Q: What does r2SCAN give for Ca2SF2 in P-3m1, No. 164?
A: The volume is 17 Å³ per atom.

Q: What does optB88-vdW give for Lu2Rh2Sb in Immm, No. 71?
A: The density of states within about 0.2 eV of the Fermi level is 0.419 states/eV per atom.

Q: What does r2SCAN with spin–orbit coupling give for negative charge carriers (e⁻) in LaF3 in P6_3cm, No. 185 (remark: The electrons are so heavy that they may hop rather than move in bands, which the calculation assumes)?
A: The Seebeck coefficient at 300 K (doping 1e+18 per cm³) is -824 μV/K, the Seebeck coefficient at 300 K (doping 1e+19 per cm³) is -626 μV/K, the Seebeck coefficient at 300 K (doping 1e+20 per cm³) is -427 μV/K and the Seebeck coefficient at 300 K (doping 1e+21 per cm³) is -227 μV/K.

Task: estimate the r2SCAN+U+rVV10 result for CH2CoO3 in R-3, No. 148.
Answer: shear modulus 16.3 GPa, Young's modulus 39.6 GPa, Poisson ratio 0.22, density 2.70 g/cm³, hydrostatic bulk modulus 23.0 GPa and universal anisotropy index 0.28

Q: What does r2SCAN with spin–orbit coupling give for CH6N5NaO3 in C2/c, No. 15?
A: The valence spin splitting is 0.00 meV, the valence spin splitting coefficient α is 0.00 eV Å, the conduction spin splitting is 0.00 meV and the conduction spin splitting coefficient α is 0.00 eV Å.

In the lab, BaTa2V2O11 (R-3m) shows a band gap of 2.36 eV (powder, UV-vis diffuse reflectance).
Q: What does HSE06 give for BaTa2V2O11 in R-3m, No. 166?
A: The computed least direct gap is 4.11 eV, the computed band gap with spin-orbit coupling is 4.01 eV and the computed least direct gap with spin-orbit coupling is 4.01 eV.

Task: estimate the r2SCAN+rVV10 result for a Ge2Sb2Te5(0001)/LaP(100) junction.
Answer: work of separation 0.50 J/m², shortest distance across 3.34 Å and interface dipole 0.46 eV

Task: estimate the r2SCAN shifted to the HSE06 gap result for CaAu(SeO3)2 in C2/c, No. 15.
Answer: refractive index at long wavelengths 1.98, electronic permittivity 3.93, refractive index at 589 nm 2.16, birefringence at long wavelengths 0.310, birefringence at 589 nm 0.658 and onset of direct absorption at 1 per μm 2.36 eV

Task: estimate the LDA result for C18H16Cl2N4Pd in P-1, No. 2 (under 0.5 GPa).
Answer: computed smallest direct gap 2.448 eV

Q: What does r2SCAN give for MgPtO2 in Cmmm, No. 65?
A: The plasma frequency is 4.83 eV, the rms Fermi velocity is 5.05 ×10⁵ m/s, the resistivity times mean free path is 16.1 ×10⁻¹⁶ Ω m², the lowest plasma frequency is 0.53 eV, the highest plasma frequency is 6.78 eV and the resistivity times mean free path along best axis is 9.63 ×10⁻¹⁶ Ω m².

Q: What does r2SCAN give for NaZnAlS3 in Pmn21?
A: The density is 2.79 g/cm³, the energy above competing phases is 44 meV/atom and the cohesive energy is 3.73 eV/atom.

Q: What does r2SCAN+U give for MgVO2 in R-3m, No. 166?
A: The largest atomic moment is 2.18 μB, the magnetisation is 0.00 T and the lead of parallel spins over the best other order is -257 meV per magnetic atom.

Task: estimate the r2SCAN+D3(BJ) result for TaNbP2O10 in Amm2.
Answer: lowest optical phonon at the zone centre (negative if imaginary) 22.32 cm⁻¹, mean electronic relative permittivity 3.505 and long-wavelength refractive index (mean over directions) 1.872

Task: estimate the r2SCAN+U result for FeTiO3F in P21.
Answer: shear modulus 83 GPa and Young's modulus 216 GPa

Task: estimate the r2SCAN result for PdSn in Pnma, No. 62.
Answer: shear modulus 40 GPa

Q: What does r2SCAN+U give for Ba2NpO2(PO4)2 in C2/m, No. 12?
A: The magnetisation is 0.050 T.

Task: estimate the r2SCAN result for a (100)-oriented MgGaAs surface in C2, No. 5 (film thickness 11.1 Å).
Answer: surface electron affinity 4.2 eV

Task: estimate the HSE06 result for TiAg2 in P4/nmm, No. 129.
Answer: elastic constant C44 46.63 GPa, Poisson's ratio (Hill average) 0.317, longitudinal speed of sound in a polycrystal 4.283 km/s, transverse speed of sound in a polycrystal 2.218 km/s and elastic Debye temperature 284.9 K

Task: estimate the r2SCAN+rVV10 result for C18H15AgN4O4 in P-1.
Answer: energy above hull 202 meV/atom, cohesive energy 5.15 eV/atom and density 1.90 g/cm³

Task: estimate the r2SCAN result for Pa3Ru2RhGa3 in P-62m.
Answer: electrons per atom (filled shells, Rh 4d) 8.2, band centre from the Fermi level (filled shells, Rh 4d) -2.86 eV, electrons per atom (filled shells, Ga 4s) 1.0, band centre from the Fermi level (filled shells, Ga 4s) -6.61 eV, electrons per atom (filled shells, Ga 4p) 1.9 and band centre from the Fermi level (filled shells, Ga 4p) -2.72 eV

Q: What does HSE06 with spin–orbit coupling give for negative charge carriers (e⁻) in Tl2SnF6 in P-3m1, No. 164?
A: The Seebeck coefficient at 900 K (doping 1e+18 per cm³) is -632 μV/K, the Seebeck coefficient at 900 K (doping 1e+19 per cm³) is -435 μV/K, the Seebeck coefficient at 900 K (doping 1e+20 per cm³) is -243 μV/K and the Seebeck coefficient at 900 K (doping 1e+21 per cm³) is -95 μV/K.

Q: What does r2SCAN give for ZrRuTe in F-43m?
A: The net moment is 0.0 μB per atom.

Q: What does r2SCAN+U give for Sr4NbVO8 in Cmmm, No. 65?
A: The density is 5.25 g/cm³.

Q: What does r2SCAN give for La2Cu4Zn3In in P-4m2?
A: The states at the Fermi level per eV per atom of its element (La 5d) is 1.30, the states at the Fermi level per eV per atom of its element (La 4f) is 0.094, the states at the Fermi level per eV per atom of its element (Cu 3d) is 0.10, the states at the Fermi level per eV per atom of its element (Zn 3d) is 0.010, the states at the Fermi level per eV per atom of its element (In 5s) is 0.043 and the states at the Fermi level per eV per atom of its element (In 5p) is 0.72.